Calculated properties

Experiment gives Na3PuO4 (Fmmm) a volume of 13.32 Å³/atom (298 K, diffraction).
Q: What does PET-OMat-S (machine-learned potential) give for Na3PuO4 in #69?
A: The V/N is 14 Å³/atom.

Q: What does PBEsol give for Ti2AgAl3 in #10?
A: The V/N is 16 Å³/atom.

Task: estimate the r2SCAN result for CuCd2AlSeS3 in #8.
Answer: V/N 22 Å³/atom

Experiment gives Ag2SeO4 (Fddd) a volume of 14.60 Å³/atom (diffraction).
Q: What does r2SCAN give for Ag2SeO4 in Fddd?
A: The V/N is 15 Å³/atom.

Q: What does r2SCAN give for Au6SnBi in #25?
A: The V/N is 20 Å³/atom.

Task: estimate the r2SCAN result for Ce5PuP6 in #12.
Answer: V/N 26 Å³/atom

Q: What does r2SCAN give for RbYO2 in P63/mmc (at 10 GPa)?
A: The V/N is 16 Å³/atom.

Q: What does r2SCAN give for RbHg(OCN)3 in #62?
A: The V/N is 18 Å³/atom.

Q: What does r2SCAN give for Ho2Mn12P7 in #174?
A: The V/N is 14 Å³/atom.

Task: estimate the PBEsol result for YNiAl5 in P4/mmm.
Answer: V/N 17 Å³/atom

Q: What does r2SCAN give for SrPdSn4 in Cmcm?
A: The V/N is 26 Å³/atom.

Q: What does r2SCAN give for TlBi2PuO8 in C2/m?
A: The V/N is 16 Å³/atom.